Simulation summary

Task: estimate the PBE result for a (001)-oriented surface of PbYBa (Pnma).
Answer: work function φ 2.54 eV

Q: What does PBEsol+DMFT at 600 K, paramagnetic give for CaFeO3 (R-3c) (double counting: following, kelvin: 600)?
A: The paramagnetic bandgap E_g calculated with DMFT is 0.0 eV, the largest long-lived local moment along one axis in paramagnetic DMFT is 3.7 μ_B and the highest DMFT-calculated instantaneous local moment along the quantization axis is 3.90 μ_B.

Q: What does PBEsol give for ScAlN2 (R3m)?
A: The lowest optical-branch frequency at the BZ center (negative for an imaginary mode) is 161.6 1/cm, the κ_l,avg (300 K) is 76.66 W/mK, the lattice thermal conductivity perpendicular to the c axis at 300 K is 91.15 W/mK, the phonon thermal conductivity along the c-axis at 300 K is 47.66 W/mK and the isotopically pure lattice thermal conductivity κ_pure at 300 K, averaged over x, y and z is 76.71 W/mK.

Task: estimate the r²SCAN result for Li2WO4 (C2/c).
Answer: volume 14.1 Å³ per atom
When Li2WO4 (R-3) is measured, the volume is 13.61 Å³/atom (diffraction).

Q: What does r²SCAN give for InMgLiF6 (P312)?
A: The calculated density is 4.29 g/cm^3 and the cohesive energy (E_coh) is 4.46 eV per atom.

Task: estimate the r²SCAN result for Ni5LaAs3 (Cmcm).
Answer: formation energy per atom -0.63 eV per atom

Task: estimate the PBE+D3 result for a sheet of brucite MgH2O2 (P-3m1) (3 layers).
Answer: cleavage energy E_cl 0.90 J/m2

Q: What does r²SCAN give for GaBa (Cmcm)?
A: The formation energy per atom is -0.44 eV per atom.